Cs2Rb2CdSb2 (R-3m) by r2SCAN+rVV10 -> volume 51.7 Å³/atom
Be₂Ge₄Ni₉ (I4̄2m, #121) by r2SCAN -> volume 11.1 Å³/atom
AgCuIn2Se4 (I-4) by optPBE-vdW -> volume 27.6 Å³/atom
IrMo₄ (I4/m, #87) by HSE06 -> volume 15.2 Å³/atom
tricopper antimonide (P6₃/mmc, #194) by PBEsol -> volume 14.3 Å³/atom
Al₄Fe₅Si (P4/mmm, #123) by r2SCAN -> volume 12.1 Å³/atom
monoclinic zinc diarsenide by r2SCAN+rVV10 -> volume 22.9 Å³/atom; vs experiment: volume = 23.29 Å³/atom (diffraction)
GaTi₂ (P6₃/mmc, #194) by r2SCAN -> volume 16.1 Å³/atom; vs experiment: volume = 16.15 Å³/atom (diffraction)
BaNiSi (Pnma) by r2SCAN -> volume 24.6 Å³/atom
GaRu₂Ti₃ (P4/mmm, #123) by MACE-MPA-0 (machine-learned potential) -> volume 15.0 Å³/atom
CoScSi (Pnma, #62) by r2SCAN -> volume 14.5 Å³/atom
GdNaO₁₂P₄ (P2₁/c, #14) by r2SCAN -> volume 12.8 Å³/atom
Ba₂Cu₂La₂O₁₅SrTi₃ (Pc, #7) by r2SCAN+U -> volume 12.3 Å³/atom
LiPd₂Sn₂ (P3̄m1, #164) by r2SCAN -> volume 18.8 Å³/atom
BiP₁₄Zn (Pnma, #62) by r2SCAN -> volume 21.2 Å³/atom
C₁₃H₁₁Br₂N₂Sb (Cm, #8), at 8 GPa by PBEsol -> volume 9.1 Å³/atom; vs experiment: C13H11Br2N2Sb (Cm) at ambient pressure: volume = 12.23 Å³/atom (120 K, diffraction)